## Y5In2Ga2 in Cmce, no. 64
r2SCAN results
optical dielectric constant (real part, 633 nm): -3.7
ε_2 at 633 nm: 13

## HfPd3Al2 in P-3m1
r2SCAN results
intraband plasma frequency: 4.20 eV
root-mean-square Fermi velocity: 5.15 ×10⁵ m/s
resistivity–mean free path product (ρλ): 15.3 ×10⁻¹⁶ Ω m²
minimum unscreened plasma frequency: 3.67 eV
maximum plasma frequency: 4.44 eV
product of resistivity and electron mean free path along the most favourable axis: 13.9 ×10⁻¹⁶ Ω m²

## Sr2AgAuBi2 in P3m1, no. 156
r²SCAN+rVV10 results
electronic density of states at the Fermi level N(E_F): 0.033 per eV per atom

## CoGe2 in Cmce, no. 64, biaxially strained by +3% in the (100) plane, cell otherwise fixed
r2SCAN results
lowest Γ-point phonon frequency excluding acoustic modes (imaginary reported as negative): 103.8 cm⁻¹

## ZnNi2O4 in P1, no. 1
r²SCAN+U results
hole effective mass at 15° from the a axis: 1.8 m₀
effective mass of holes at 15° to the ac-plane normal: 3.7 m₀
valence-band hole effective mass at an angle of 4° to c: 19 m₀

## trigonal kalsilite (KAlSiO4)
DD-RSH-CAM results
calculated E_g^dir − E_g (DD-RSH-CAM): 0.00 eV

## SrMg2As2 in I4/mmm
PBEsol results
G_Hill: 12.61 GPa
isotropic Young's modulus in the Voigt–Reuss–Hill (VRH) scheme: 34.62 GPa
elastic stiffness coefficient c11: 106.4 GPa
elastic stiffness coefficient c12: 13.97 GPa
elastic stiffness coefficient c13: 22.59 GPa

## MoSi2/Ge(111)
r2SCAN results
interfacial energy: 1.68 J/m²

## Hf1.5Zr0.5CuSb3 in P-4m2, random alloy
r2SCAN results
heat of formation: -0.43 eV atom⁻¹

## GaAlB2N4 in R3m, no. 160
PBEsol results
low-frequency dielectric constant: 10.2

## MgPd5As2 in C2/m, no. 12
r2SCAN results
ε″ (interband, 0.5 eV): 66
ε″ (interband, 0.75 eV): 53
ε″ (interband, 1 eV): 34
ε″ (interband, 1.25 eV): 30
ε″ (interband, 1.5 eV): 25
ε″ (interband, 2 eV): 17

## Heusler Co2TiGa
optB88-vdW results
a-axis lattice constant: 5.820 angstrom
measured: a = 5.85 Å

## ZrCo5 in Cmmm, no. 65
WC results
magnetic moment: 0.91 μB/atom

## Li4BeAl6SiO8N4 in Pmn21, no. 31
r²SCAN+rVV10 results
density: 2.94 g cm⁻³
energy relative to competing phases: 38 meV/atom
cohesive energy per atom: 5.81 eV atom⁻¹

## Nb2Te3Se in P-6m2
r²SCAN+rVV10 results
Se 4p orbital occupancy per atom: 4.4
Se 4p-band center vs. E_F (occupied states): -3.12 eV

## RbSrBr2Cl in Cmcm, no. 63
r²SCAN+rVV10 results
energy above hull (E_hull): 19 meV/atom
cohesive energy per atom: 3.81 eV atom⁻¹
density: 3.56 g cm⁻³